According to r²SCAN, CaPd2In5 (space group Immm, #71) has a states at the Fermi level of 0.31 per eV per atom.
At the r²SCAN level, Hf2Ta4Al3C3 (space group C2/c, #15) shows a volume of 14.9 Å³/atom.
According to r²SCAN, the (130) surface plane of HfMoAl (space group Cmcm, #63) has a work function of 4.11 eV.
According to HSE06, NaCuZr2F11 (space group P-1, #2) has a theoretical band gap of 5.08 eV.
According to r²SCAN, Ta2Co2Al (space group P4/mbm, #127) has a lattice constant a of 6.822 Å, a lattice constant c of 3.059 Å, a density of 11.82 g/cm³, a mean distance to the nearest neighbour of 2.504 Å, a shortest distance from Co to its first shell of neighbours of 2.460 Å and a longest distance from Co to its first shell of neighbours of 2.681 Å.
At the HSE06 level, TiPdGe (space group P-62m, #189) (uniaxial strain ∥ [0001]: +1.6%) shows a volume of 15.5 Å³/atom. Experimentally, unstrained TiPdGe (P-62m) has a volume of 15.52 Å³/atom (293 K, diffraction).
At the r²SCAN level, BaNi2Al9 (space group P6/mmm) shows a shear modulus of 53 GPa and a Young's modulus of 131 GPa.
According to r²SCAN, BaAgMgF7 (space group P21/c, #14) has a magnetic moment of 0.00 μB/atom.
According to r²SCAN, InAlSb2 (space group P-4m2, #115) has a refractive indices for light polarised (across c) of 3.463 and a refractive indices for light polarised (along c) of 3.457.
At the r²SCAN level, Ca2CoGe2 (space group C2/m, #12) shows a states at the Fermi level of 0.34 per eV per atom.
According to r²SCAN, EuGe2-type calcium disilicide has a magnetic moment of 0.00 μB/atom.
At the r²SCAN level, Sc5Ge3S (space group P63/mcm, #193) shows a permittivity at 633 nm (ε1) of 9.2 and a permittivity at 633 nm (ε2) of 19.
At the r2SCAN shifted to the HSE06 gap level, zircon-type calcium chromate shows an onset of direct absorption at 1 per μm of 3.91 eV, a theoretical onset above band gap of 0.21 eV, an onset of direct absorption at 10 per μm of 4.25 eV, a direct absorption at 589 nm of 0.00 per μm and an efficiency of an ideal solar cell 0.5 μm thick by direct absorption of 0.1 %.
According to HSE06+SOC, conduction-band electrons in huntite-type YSc3(BO3)4 (remark: The electrons are so heavy that they may hop rather than move in bands, which the calculation assumes) has a highest power factor over relaxation time (300 K) of 16 ×10¹⁰ W/(m K² s), a highest power factor over relaxation time (600 K) of 20 ×10¹⁰ W/(m K² s) and a highest power factor over relaxation time (900 K) of 19 ×10¹⁰ W/(m K² s).
According to r²SCAN, SnVSe2 (space group P-6m2, #187) has a resistivity times mean free path along worst axis of 44.5 ×10⁻¹⁶ Ω m².
At the r²SCAN level, alpha-strontium phosphate shows a shear modulus of 49.4 GPa, a Young's modulus of 127 GPa, a Poisson ratio of 0.28, a density of 4.52 g/cm³, a hydrostatic bulk modulus of 96.2 GPa and a universal anisotropy index of 0.36. Experimentally, Sr3(PO4)2 (R-3m) has a density of 4.53 g/cm³ (trigonal) and a bulk modulus of 89.5 GPa (powder, room-temperature synchrotron XRD in multianvil press to 20 GPa).
According to r2SCAN with HSE06 band edges, Mg on Zn's site in Mg2ZnSe2S (space group Cmc21) (in the growth that favours it most) has a formation energy with Fermi level in mid gap of -0.10 eV.
According to HISS, CoAuSn6 (space group R-3, #148) has a density of states within about 0.4 eV of the Fermi level of 0.329 states/eV per atom.
At the r2SCAN+U level, Ba2NiO4 (space group I4/mmm) shows an electrons per atom (filled shells, Ba 5p) of 5.9, a band centre from the Fermi level (filled shells, Ba 5p) of -10.36 eV, an electrons per atom (filled shells, Ni 3d) of 8.0, a band centre from the Fermi level (filled shells, Ni 3d) of -3.55 eV, an electrons per atom (filled shells, O 2p) of 5.1 and a band centre from the Fermi level (filled shells, O 2p) of -1.75 eV.
At the r2SCAN shifted to the HSE06 gap+SOC level, BaBi2Se4 (space group Cmcm, #63) shows a theoretical onset above band gap of 0.21 eV, an onset of direct absorption at 10 per μm of 1.49 eV, a direct absorption at 589 nm of 34 per μm and an efficiency of an ideal solar cell 0.5 μm thick by direct absorption of 10.8 %.
At the r²SCAN level, Ti5WPd4 (space group P4/mmm) shows a Curie temperature of 164 K, a mean field temperature of 310 K, a Curie Weiss temperature of 266 K and a magnon bandwidth of 371 meV.
At the LDA level, Pb4CdSe5 (space group R-3m) shows a lowest optical phonon at the zone centre (negative if imaginary) of 36.17 cm⁻¹.
According to r2SCAN with HSE06 band edges, a Dy substitutional on Cu in Cu2Ga2SeS3 (space group C2, #5) (in the growth limit that most favours this defect) (remark: further charges may be stable) has a formation energy with Fermi level at valence band top (charge +2) of 0.83 eV, a formation energy with Fermi level at valence band top (charge +1) of 2.21 eV and a formation energy with Fermi level at valence band top (charge 0) of 3.50 eV.
At the HSE06 level, HgAl2GeSb4 (space group I-4, #82) shows a theoretical least direct gap of 0.32 eV.